DFT results

SrMn<sub>2</sub>As<sub>2</sub> (Pnma, orthorhombic) by r2SCAN => bulk modulus B<sub>0</sub> 55 GPa
Cs2NaAsO4 (P21/m) by r2SCAN => bulk modulus B<sub>0</sub> 36 GPa
ScPt<sub>2</sub>In<sub>7</sub> (I4/mmm, tetragonal) by r2SCAN => bulk modulus B<sub>0</sub> 87 GPa
BaCaBi (P4/nmm, tetragonal) by PET-MAD-S 1.6 (machine-learned potential) => bulk modulus B<sub>0</sub> 26 GPa
MgHg<sub>2</sub>CdTe<sub>4</sub> (I-42m, tetragonal) by r2SCAN+rVV10 => bulk modulus B<sub>0</sub> 42 GPa
modderite (cobalt arsenide) by r2SCAN => bulk modulus B<sub>0</sub> 162 GPa [experiment: bulk modulus 123 GPa (MnP-type orthorhombic, high-pressure diffraction)]
double perovskite La<sub>2</sub>ZnPtO<sub>6</sub> by r2SCAN+rVV10 => bulk modulus B<sub>0</sub> 171 GPa
Sr<sub>2</sub>MgSn<sub>2</sub> (C2/m, monoclinic) by r2SCAN => bulk modulus B<sub>0</sub> 37 GPa
Ca<sub>4</sub>ScPd<sub>5</sub> (P4/mmm, tetragonal) by r2SCAN => bulk modulus B<sub>0</sub> 68 GPa
sodium monouranate (C2/m, monoclinic) by r2SCAN+rVV10 => bulk modulus B<sub>0</sub> 72 GPa
K<sub>3</sub>Cu<sub>3</sub>As<sub>2</sub> (R-3m, rhombohedral) by r2SCAN => bulk modulus B<sub>0</sub> 28 GPa
V<sub>2</sub>MoTe<sub>5</sub>Se (Cm, monoclinic) by r2SCAN+rVV10 => bulk modulus B<sub>0</sub> 33 GPa